Simulation summary

r²SCAN predicts that lithium tetrafluoroaluminate in Pnc2, orthorhombic has a ΔE$_{f}$ of -3.6 eV per atom.

GGA-PBE gives the (100) facet of Hg$_{5}$Se$_{2}$Te$_{3}$ in C2, monoclinic (5.1 Å slab) (remark: doubtful: the cells may differ in a second way, such as a distortion that only some of them made, so their differences needn't come from the stated change) a γ$_{surf}$ of 0.2 J/m^2.

r²SCAN predicts that AuLa in Pnma, orthorhombic has a D$_{calc}$ of 10.10 g/cm³, a decomposition energy (negative if stable) of -75 meV atom⁻¹, a cohesive energy of 4.57 eV per atom and a density of states at the Fermi level of 0.72 per eV per atom.

r2SCAN+rVV10 predicts that RuPo$_{2}$ in Pbcn, orthorhombic has a K$_{0}$ of 100 GPa.

r²SCAN predicts that NaPt in P63/mmc has a total magnetic moment per atom of 0.0 Bohr magnetons per atom.

r²SCAN predicts that cubic barium fluoride in Fm-3m, cubic has a D$_{calc}$ of 4.90 g/cm³, a decomposition energy (negative if stable) of -847 meV atom⁻¹ and a cohesive energy of 5.43 eV per atom. When it is measured, the density is 4.89 g/cm³ (fluorite, single crystal) and the cohesive energy is 366.7 kcal/mol.

GGA-PBE predicts that MoAu3 in Fm-3m (remark: not the ground state) has a theoretical E$_{g}$ of 0.0 eV.

HSE06@PBE predicts that rock-salt sodium bromide (at p = 2 GPa) has a theoretical E$_{g}$ of 5.6 eV. When NaBr (Fm-3m) at ambient pressure is measured, the band gap is 7.1 eV.

vdW-DF-cx predicts that K$_{3}$OBr in C2/m, monoclinic has a ΔE$_{f}$ of -1.4 eV per atom.

r²SCAN gives PbLiOBr in P4/nmm, tetragonal a D$_{calc}$ of 5.49 g/cm³, a decomposition energy (negative if stable) of 83 meV atom⁻¹ and a cohesive energy of 3.58 eV per atom.

GGA-PBE predicts that GaPd$_{2}$V$_{2}$ in I4/mmm, tetragonal has a lowest plasma frequency ω$_{p}$ along any direction of 3.83 eV, a ħω_p (largest principal component) of 4.32 eV, an rms Fermi velocity of 3.29 10⁵ m/s, a resistivity scaling figure of merit ρ$_{0}$ × λ of 12.0 10⁻¹⁶ Ω m², a ρλ figure of merit along the optimum axis of 12.0 10⁻¹⁶ Ω m² and a ρ$_{0λ}$ along the worst transport axis of 12.2 10⁻¹⁶ Ω m².

PET-OMat-S+D3(BJ) (machine-learned potential) gives an atomically thin sheet of SbNbC$_{2}$ (2L, θ = 180°, Sb atop C) a bilayer E$_{bind}$ per unit area of 0.438 J/m^2.

the Bethe-Salpeter equation (on r2SCAN's bands) gives BaCaH4 in Pmc21 a lowest singlet exciton binding energy from the Bethe–Salpeter equation of 0.598 eV and a singlet–triplet exchange splitting of the lowest exciton of 234.5 meV.

GW (G0W0@r2SCAN) gives thallium antimony telluride in P-1, triclinic (start: r²SCAN) a theoretical E$_{g}$ of 0.8 eV.

HSE06@PBE predicts that Cd$_{2}$SSe in P3m1, trigonal has a theoretical direct band gap of 1.505 eV.

r²SCAN gives Pd$_{3}$H$_{2}$ in P-3m1, trigonal an average volume per atom of 10 Å³/atom.

r2SCAN+rVV10 predicts that Cu$_{27}$TlI$_{28}$ in P3, trigonal has a theoretical E$_{g}$ of 1.8 eV.

r²SCAN predicts that PtThSb in F-43m, cubic has a theoretical E$_{g}$ of 0.0 eV.

r2SCAN+rVV10, from the optical spectrum gives BaZnBi2 in I4/mmm a Drude plasma frequency of 3.69 eV.

r2SCAN+U gives nickel ferrite in Ima2, orthorhombic an average volume per atom of 11 Å³/atom.

r²SCAN gives PdTh in Cmcm, orthorhombic a net transport spin polarization along the majority-spin direction of 0.0 %.

GGA-PBE predicts that cubic zirconium trialuminide has an average volume per atom of 17 Å³/atom. As measured, ZrAl3 (I4/mmm) has a volume of 17.28 Å³/atom (diffraction).

HSE gives NaGaSe2 in I-42d a theoretical minimum direct band gap of 2.81 eV.

GGA-PBE gives AlZr$_{2}$ in I4/mmm, tetragonal a theoretical E$_{g}$ of 0.0 eV. When AlZr2 (phase not stated) is measured, the band gap is 0 eV (metallic, no gap).

GGA-PBE gives La$_{2}$Ca$_{3}$Ge$_{3}$ in P6$_{3}$/mcm, hexagonal a D$_{calc}$ of 4.25 g/cm³, a decomposition energy (negative if stable) of 34 meV atom⁻¹, a cohesive energy of 3.85 eV per atom and a density of states at the Fermi level of 0.18 per eV per atom.

r²SCAN predicts that Pt$_{5}$Se$_{4}$ in P2$_{1}$/c, monoclinic has a total magnetic moment per atom of 0.0 Bohr magnetons per atom.

r²SCAN predicts that K2MgNbF6 in Fm-3m (remark: the magnetic order is undecided) has a largest local moment of 1.56 Bohr magnetons, a μ_0M_s of 0.00 T and an E(lowest non-FM order) − E(FM) of 0.0 meV per magnetic atom.

a learned potential, harmonic, on a structure that the potential relaxed and DFT didn't gives Al$_{2}$Ir in Fm-3m, cubic a lowest Γ-point optical phonon frequency from a machine-learned potential (negative if imaginary) of 246 1/cm, an ω$_{max}$(Γ) (MLIP, no LO-TO splitting) of 330 1/cm, a lowest cell-doubling zone-boundary phonon frequency (MLIP, imaginary modes shown as negative) of 61 1/cm, a frequency of the most unstable phonon mode with a machine-learned interatomic potential (negative, or 0 if all modes are stable) of 0 1/cm, an upper limit of the phonon spectrum predicted by an ML potential of 359 1/cm and a ⟨ω$_{ph}$⟩ (ML potential) of 217 1/cm.

PBE+D4 predicts that aluminum (under biaxial strain of -1.5% in the (001) plane) has a density of electronic states g(E) within roughly 0.2 eV on either side of the Fermi level of 0.372 states/eV per atom, an average Fermi velocity of 14.90 10⁵ m/s, an intraband plasma frequency ω$_{p}$ (isotropic average) of 12.38 eV, an in-plane Drude plasma frequency of 12.27 eV, a Drude plasma energy ħω_p along the c axis of 12.59 eV and a product of resistivity and electron mean free path, averaged over directions of 5.131 10⁻¹⁶ Ω m². In the lab, unstrained Al (Fm-3m) shows a plasma energy of 15.1 eV (Drude plasma energy), a plasma energy of 14.76 eV (Drude fit to measurements, epsilon infinity taken as 1), a plasma energy of 15 eV and a product of resistivity and mean free path of 7.6 10⁻¹⁶ Ω m² (single crystal, by Fuchs' model, residual resistivity against thickness).

r2SCAN+D4 gives Al$_{2}$PSb in P3m1, trigonal an average volume per atom of 24 Å³/atom.

PBEsol+DMFT at 600 K with a fixed double counting, paramagnetic gives KCo2P2 in I4/mmm (double counting: fixed, kelvin: 600) a charge gap of the paramagnetic DMFT solution of 0.0 eV, a DFT+DMFT mass enhancement factor of 1.2, a DMFT-calculated electronic heat capacity coefficient per f.u. of 6.3 mJ/(mol K²), a largest screened local moment along one axis from paramagnetic DMFT of 0.1 Bohr magnetons and a maximum instantaneous local moment along a single axis (DMFT) of 1.39 Bohr magnetons.

r2SCAN+rVV10 predicts that NbCa$_{2}$N$_{3}$ in Cmc2$_{1}$, orthorhombic has a total magnetic moment per atom of 0.0 Bohr magnetons per atom.